1. TeO2 [Fdd2]: r²SCAN with spin–orbit coupling VB spin splitting 6 meV, spin-splitting energy ΔE (CB) 6 meV, spin-splitting coefficient α_CB 0.18 eV Å
2. Mg3Pb3Se5Te [P3m1]: PBEsol0+SOC cell volume per atom 32 Å^3/atom
3. Zr3B2P8O24F10 [P-1], (100) surface: r²SCAN+rVV10 surface IP 8.6 eV
4. tantalum nickel arsenide (TaNiAs) [Pnma], (210) facet, treated as non-magnetic: r2SCAN meta-GGA surface energy per unit area 1.4 J/m²
5. Ga4AsP3 [P-43m], O on As's site, in the growth that favours it most: r²SCAN with HSE06 band edges (remark: further charges may be stable) formation energy at the VBM for charge state +1 1.15 eV, formation energy at the VBM for charge state 0 2.47 eV, formation energy at the VBM for charge state -1 3.73 eV, formation energy at the VBM for charge state -2 6.17 eV, formation energy at the VBM for charge state -3 8.58 eV
6. zinc tungsten oxide (Zn2WO4) [C2/c], substitutional Li impurity at the Zn site: DD-RSH-CAM (remark: further charges may be stable) ε(+1/-1) − E_v 1.13 eV, E_c − ε(+1/-1) 0.99 eV
7. zinc-blende AlAs, ε_[110] = -3%, uniaxial: HSE06 hybrid DFT calculated bandgap 1.8 eV [expt.: unstrained AlAs (F-43m): band gap 2.16 eV]
8. yttrium magnesium gallium sulfide (YMgGaS4) [Imma]: r2SCAN meta-GGA (remark: without LO-TO splitting) top zone-centre optical mode 370 1/cm